Computed values

| Compound | Space group | System | Method | Remark | Highest zone-center phonon frequency [cm-1] | experiment |
|---|---|---|---|---|---|---|
| ilmenite NiO<sub>3</sub>Ti | R-3 | - | r2SCAN | without LO-TO splitting | 695 | highest zone-centre phonon = 705 cm⁻¹ (powder, Raman spectroscopy) |
| NaLi3TiS4 | P-43m | - | PET-OMat-S (machine-learned potential) | without LO-TO splitting | 482 | - |
| AlGaSe<sub>2</sub> | P-6m2 | - | LDA | without LO-TO splitting | 458 | - |
| Al<sub>3</sub>O<sub>12</sub>Sc<sub>2</sub>Y<sub>3</sub> | Ia-3d | - | r2SCAN | without LO-TO splitting | 832 | - |
| Ni4CdSb | C2/m | - | MACE-MPA-0 (machine-learned potential) | without LO-TO splitting | 193 | - |
| GaGeO3 | P-31m | - | r2SCAN | without LO-TO splitting | 797 | - |
| Hg<sub>2</sub>Mg<sub>3</sub>STe<sub>4</sub> | R3m | - | PET-OMat-S (machine-learned potential) | without LO-TO splitting | 271 | - |
| TiPt2S2Se4 | C2/m | on the lattice of HfPt2S2Se4 | rVV10 | without LO-TO splitting | 282 | - |
| CuInY | I4mm | - | HSE06 | without LO-TO splitting | 147 | - |
| delafossite CoO<sub>2</sub>Pd | R-3m | +2.4% biaxial strain in (0001), no Poisson relaxation | HSE06 | without LO-TO splitting | 721 | unstrained CoO2Pd (delafossite, R-3m): highest zone-centre phonon = 730 cm⁻¹ (single crystal) |
| BaZnBiF | P4/nmm | - | r2SCAN+rVV10 | has imaginary modes; without LO-TO splitting | 233 | - |
| Ca3PbS4 | P4/mmm | at 8 GPa | PBEsol | without LO-TO splitting | 302 | - |
| BiPtSe | P2<sub>1</sub>3 | - | r2SCAN | without LO-TO splitting | 166 | - |
| rhombohedral CuO<sub>2</sub>Sc | - | (11-20)-plane biaxial strain: +1% | HSE06 | without LO-TO splitting | 683 | - |
| ZrTi2Ni3Si3 | P3m1 | on the lattice of ZrTi2Pt3Si3 | HSE06 | without LO-TO splitting | 281 | - |
| hexagonal H<sub>3</sub>Tb | - | - | r2SCAN | has imaginary modes; without LO-TO splitting | 1385 | - |
| C<sub>6</sub>H<sub>2</sub>F<sub>4</sub>O<sub>2</sub> | P2<sub>1</sub>/c | (010)-plane biaxial strain: +2% | r2SCAN+D3(BJ) | without LO-TO splitting | 3475 | - |
| CoLaY | Immm | under an applied pressure of 6 GPa | PBEsol | without LO-TO splitting | 208 | - |
| FeGdO3 | #62 | - | r2SCAN+D4 | without LO-TO splitting | 631 | highest zone-centre phonon = 640.5 cm⁻¹ (powder, 80 K, Raman) |
| C<sub>2</sub>InO<sub>6</sub>Rb | R-3 | - | HSE06 | without LO-TO splitting | 1455 | - |
| GeO<sub>6</sub>Pb<sub>3</sub> | R-3 | - | AM05 | without LO-TO splitting | 604 | - |
| Br<sub>6</sub>LaNaSr | P3 | - | PBEsol | without LO-TO splitting | 145 | - |
| Ni<sub>2</sub>P<sub>2</sub>Sc | I4/mmm | - | PET-OMat-S (machine-learned potential) | without LO-TO splitting | 471 | - |
| BNiRh<sub>2</sub>Sc | P4/mmm | (110)-plane biaxial strain: -3% | HSE06 | without LO-TO splitting | 690 | - |